Crystal & Space group & Case & Method & Remark & Result & measured \\
\hline
B2 YCu & - & - & GGA-PBE & - & atomic volume 21 Å3/atom & - \\
rhombohedral BaTiO$_3$ & R3m & -3% [0001] uniaxial strain & PET-MAD-S 1.6 (machine-learned potential) & - & atomic volume 13 Å3/atom & unstrained BaTiO3 (R3m): volume 12.85 Å³/atom (diffraction) \\
LiB3O5 & C2 & - & r²SCAN & - & total magnetic moment per atom 0.0 Bohr magnetons per atom & - \\
delafossite YCuO2 & R-3m & - & GGA-PBEsol & without LO-TO splitting & top zone-centre optical mode 678 cm-1 & - \\
Y$_2$MnFeO$_6$ & P2$_1$/c & - & r²SCAN & - & formation enthalpy -2.9 eV/atom & - \\
rock-salt PbTe & Fm-3m & - & PBE0 & - & calculated energy gap 1.4 eV & band gap 0.3 eV (298 K) \\
ZnTi(BO$_3$)$_2$ & R$\bar{3}$ & - & HSE & - & calculated energy gap 4.5 eV & - \\
Nb4Al2CN & P-3m1 & - & r²SCAN & - & bulk modulus K 197 GPa & - \\
B11 ZrAg & P4/nmm & +1.2% [110] uniaxial strain & PET-MAD-S 1.6 (machine-learned potential) & - & atomic volume 20 Å3/atom & unstrained ZrAg (P4/nmm): volume 19.85 Å³/atom (diffraction) \\
CdNi$_2$O$_3$ & P2$_1$/m & - & r2SCAN+U & - & total magnetic moment per atom 0.0 Bohr magnetons per atom & - \\
LiTiSiAs & P4/nmm & - & PBEsol with the coupling to phonons & - & linear specific heat coefficient 2.99 mJ/(mol K²) & - \\
ZrO$_2$ & P4$_2$/nmc & +3% biaxial strain in (001), no Poisson relaxation & r²SCAN & - & calculated direct gap E$_g$,dir 4.231 eV & ZrO2 (tetragonal, P42/nmc): smallest direct gap 5.87 eV (film, nanostructure, 5 nm layers in Al2O3 nanolaminate, Al2O3 absorption subtracted, optical transmission and reflection) \\
BaAgSb$_2$ & P4/nmm & - & r²SCAN & - & formation enthalpy -0.6 eV/atom & - \\
Janus SnSSe & P3m1 & +1% biaxial strain in the (0001) plane & PBE+D3(BJ) & without LO-TO splitting & top zone-centre optical mode 299 cm-1 & - \\
ZrGeTe$_3$Se & P2$_1$/m & - & r2SCAN+rVV10, averaged at 300 K & - & average effective mass of holes 0.57 m_e & - \\
SiH3Br & P21/c & - & r2SCAN+rVV10 & - & crystallographic density D$_x$ 2.21 g/cm^3; energy above the lowest-energy combination of other phases -12 meV atom⁻¹; E$_{coh}$ 2.90 eV/atom & - \\
lonsdaleite-type Sn & - & - & GGA-PBEsol & - & bulk modulus K 43 GPa & Sn (I41/amd): bulk modulus 53 GPa \\
CaCu2Al2 & I4/mmm & - & GGA-PBEsol & - & calculated energy gap 0.0 eV & - \\
β-GaS & P63/mmc & sheet, 1 layer & PBE+D3(BJ) & - & energy of cleavage 0.3 J/m² & - \\
MgAl$_2$Si$_2$ & P$\bar{3}$m1 & - & r²SCAN & - & total magnetic moment per atom 0.0 Bohr magnetons per atom & - \\
Sn2Co & I4/mcm & - & GGA-PBEsol & - & average DOS within approximately ±0.2 eV of the Fermi level 0.496 states/eV per atom; Drude plasma energy ħω_p averaged over directions 4.530 eV; intraband plasma frequency ω$_p$ (E ∥ ab) 4.888 eV; free-carrier plasma energy in the c direction 3.712 eV; ρ × λ (directional average) 13.88 10⁻¹⁶ Ω m²; (ρλ)_ab 12.08 10⁻¹⁶ Ω m² & - \\
K4Br3F & Pm-3m & - & GGA-PBEsol & - & G$_{VRH}$ 9.11 GPa; polycrystalline Young's modulus (Hill) 23.16 GPa; max. Γ phonon freq. (computed cell) 153.3 cm-1; isotropic Poisson ratio (VRH) 0.271; polycrystalline P-wave velocity 3.300 km/s; transverse sound velocity v$_t$ of the polycrystalline aggregate 1.850 km/s & - \\
SrAl2O4 & R-3 & - & r²SCAN & - & atomic volume 14 Å3/atom & SrAl2O4 (P21): volume 13.71 Å³/atom (diffraction) \\
Ti2Sn & P63/mmc & - & r²SCAN & - & crystallographic density D$_x$ 6.34 g/cm^3; E$_{coh}$ 4.40 eV/atom; Fermi-level density of states 0.35 per eV per atom & - \\
Mo3Ag & Pm-3m & - & GGA-PBEsol & - & average DOS within approximately ±0.2 eV of the Fermi level 0.605 states/eV per atom; average Fermi velocity 6.326 10⁵ m/s; G$_{VRH}$ 97.85 GPa; polycrystalline Young's modulus (Hill) 259.1 GPa; elastic constant C$_{11}$ 304.4 GPa; elastic constant C$_{12}$ 215.2 GPa & - \\
KLi$_3$I$_4$ & Pm$\bar{3}$m & - & GGA-PBEsol & - & atomic volume 31 Å3/atom & - \\
TeO$_3$ & R$\bar{3}$c & - & DD-r2SCANH with spin-orbit coupling & - & calculated energy gap 3.7 eV & band gap 3.25 eV (VF3-type rhombohedral (phase I, beta-TeO3), powder) \\
TiNbMoRu & F$\bar{4}$3m & - & GGA-PBE & - & atomic volume 16 Å3/atom & - \\
BaIr$_2$C & P4/mmm & - & anisotropic Eliashberg theory in PBEsol & - & T$_c$ obtained by solving the anisotropic Eliashberg equations 1.2 K & - \\
Cs2InBi & Ibca & - & r²SCAN & - & total magnetic moment per atom 0.0 Bohr magnetons per atom & - \\
Rb$_3$NiO$_2$(O$_2$)$_2$ & P$\bar{1}$ & - & r2SCAN+U & - & total magnetic moment per atom 0.0 Bohr magnetons per atom & - \\
rock-salt ScS & - & pressure: 4 GPa & PW91 & - & average DOS within approximately ±0.2 eV of the Fermi level 0.514 states/eV per atom; average Fermi velocity 7.412 10⁵ m/s; Drude plasma energy ħω_p averaged over directions 6.718 eV; ρ × λ (directional average) 8.531 10⁻¹⁶ Ω m² & - \\